Within HSE06 hybrid DFT, AgCuSb (space group F-43m) is found to have a density of electronic states g(E) within roughly 0.4 eV on either side of the Fermi level of 0.329 states/eV per atom.
Within DFT (PBEsol), Sn at the Hf position in hafnium zirconium niobium nitride (HfZrNbN3) (space group P-6m2) (1 out of 8) is found to have a density of electronic states g(E) within roughly 0.4 eV on either side of the Fermi level of 0.289 states/eV per atom.
Within rMS-RPBEl, a neutral Pd-on-Zn antisite in Ca2Pd3Zn (space group R-3m) (24-atom cell) is found to have a density of electronic states g(E) within roughly 0.4 eV on either side of the Fermi level of 0.371 states/eV per atom.
A neutral vacancy on the Te sublattice (site 1 of 2) in ordered Sc3SiTe1.5Se0.5 (space group P-1) (36-atom host supercell) was studied in r2SCAN meta-GGA, where its density of electronic states g(E) within roughly 0.4 eV on either side of the Fermi level equals 0.406 states/eV per atom.
Au3InSbBi (space group P2_1/m) was studied in WC, where its density of electronic states g(E) within roughly 0.4 eV on either side of the Fermi level equals 0.392 states/eV per atom.
Within rMGGAC, a neutral vacancy on the Sr sublattice in lithium strontium ruthenium oxide (LiSr2RuO6) (space group Fm-3m) (40-atom host supercell) is found to have a density of electronic states g(E) within roughly 0.4 eV on either side of the Fermi level of 0.403 states/eV per atom.
Within HSE06 hybrid DFT, Al at the Si position (site 2 of 4) in barium magnesium silicide (Ba2Mg3Si4) (space group P-1) (1 out of 16) is found to have a density of electronic states g(E) within roughly 0.4 eV on either side of the Fermi level of 0.188 states/eV per atom.
Within HSEsol, a neutral vacancy on the Ag sublattice (next to 11 Ag and 1 Rh) in Rh-Ag compound RhAg8 (space group I4/mmm) (27-atom host supercell) is found to have a density of electronic states g(E) within roughly 0.4 eV on either side of the Fermi level of 0.340 states/eV per atom.
Within DFT-LDA, ScIn2SiS2 (space group C2/c) is found to have a density of electronic states g(E) within roughly 0.4 eV on either side of the Fermi level of 0.265 states/eV per atom.
S at the Se position in copper aluminum selenide (CuAl2Se4) (space group I-42m) (1 out of 20) was studied in HSE06 hybrid DFT, where its density of electronic states g(E) within roughly 0.4 eV on either side of the Fermi level equals 0.374 states/eV per atom.
Within rev-vdW-DF2, Hf4WS4Se6 (space group P3m1) (remark: doubtful: the average over energy may be far from the value at the Fermi level itself, and can even change the other way) is found to have a density of electronic states g(E) within roughly 0.4 eV on either side of the Fermi level of 0.226 states/eV per atom.
Within DFT (PBEsol), neutral N at an interstitial site in Mg-Au-Ag-Zn compound Mg2Au4AgZn (space group P4/mmm) (32-atom host supercell) is found to have a density of electronic states g(E) within roughly 0.4 eV on either side of the Fermi level of 0.259 states/eV per atom.
the Mg-La compound Mg2La (space group P6_3/mmc) was studied in DFT (PBEsol), where its density of electronic states g(E) within roughly 0.4 eV on either side of the Fermi level equals 1.081 states/eV per atom.
CrPt2Ni (space group I-4m2) was studied in DFT-LDA, where its density of electronic states g(E) within roughly 0.4 eV on either side of the Fermi level equals 1.230 states/eV per atom and its largest single-site spin moment (m_max) equals 1.836 μ_B.
Within DFT (PBEsol), Ag at the Zr position in cobalt zirconium silicide (Co2ZrSi2) (space group I4/mmm) (1 out of 5) is found to have a density of electronic states g(E) within roughly 0.4 eV on either side of the Fermi level of 0.535 states/eV per atom.
Within BLYP, Hf at the Ti position in ReO3-type titanium trifluoride (1 out of 8) is found to have a density of electronic states g(E) within roughly 0.4 eV on either side of the Fermi level of 0.519 states/eV per atom, a DOS spin polarization near E_F of 97.20 %, a net spin magnetization integrated over the cell of 7.993 μ_B and a largest single-site spin moment (m_max) of 1.065 μ_B.
iron silver fluoride (FeAg3F7) (space group Cmmm) was studied in AM05, where its density of electronic states g(E) within roughly 0.4 eV on either side of the Fermi level equals 0.567 states/eV per atom, its DOS spin polarization near E_F equals 32.18 % and its largest single-site spin moment (m_max) equals 3.997 μ_B.
the Y-Co-Zn compound Y2CoZn (space group Fm-3m) was studied in r²SCAN+rVV10, where its density of electronic states g(E) within roughly 0.4 eV on either side of the Fermi level equals 0.670 states/eV per atom.
the Nb-Au compound Nb3Au2 (space group I4/mmm) was studied in DFT-LDA, where its density of electronic states g(E) within roughly 0.4 eV on either side of the Fermi level equals 0.672 states/eV per atom.
L12 Fe3Ge was studied in MS-PBEl, where its density of electronic states g(E) within roughly 0.4 eV on either side of the Fermi level equals 0.631 states/eV per atom, its DOS spin polarization near E_F equals -22.60 % and its largest single-site spin moment (m_max) equals 2.237 μ_B. In experiments on it, the ordered moment is 2.2 μB (for Fe, magnetization and Mossbauer spectroscopy).
Within r2SCAN meta-GGA, a neutral Mn vacancy in CrMnRuSb (space group F-43m) (32-atom cell) is found to have a density of electronic states g(E) within roughly 0.4 eV on either side of the Fermi level of 0.363 states/eV per atom, a DOS spin polarization near E_F of 70.54 %, a net spin magnetization integrated over the cell of 57.07 μ_B and a largest single-site spin moment (m_max) of 4.067 μ_B.
the Co-Cu compound CoCu5 (space group P2/m) was studied in HSE06 hybrid DFT, where its density of electronic states g(E) within roughly 0.4 eV on either side of the Fermi level equals 0.253 states/eV per atom, its DOS spin polarization near E_F equals -5.23 % and its largest single-site spin moment (m_max) equals 2.014 μ_B.
Within r2SCAN meta-GGA, scandium boride (Sc3B) (space group R-3m) is found to have a density of electronic states g(E) within roughly 0.4 eV on either side of the Fermi level of 1.445 states/eV per atom.
Neutral H at an interstitial site in scandium silicide (Sc3Si5) (space group P31m) (24-atom host supercell) was studied in AM05, where its density of electronic states g(E) within roughly 0.4 eV on either side of the Fermi level equals 0.280 states/eV per atom.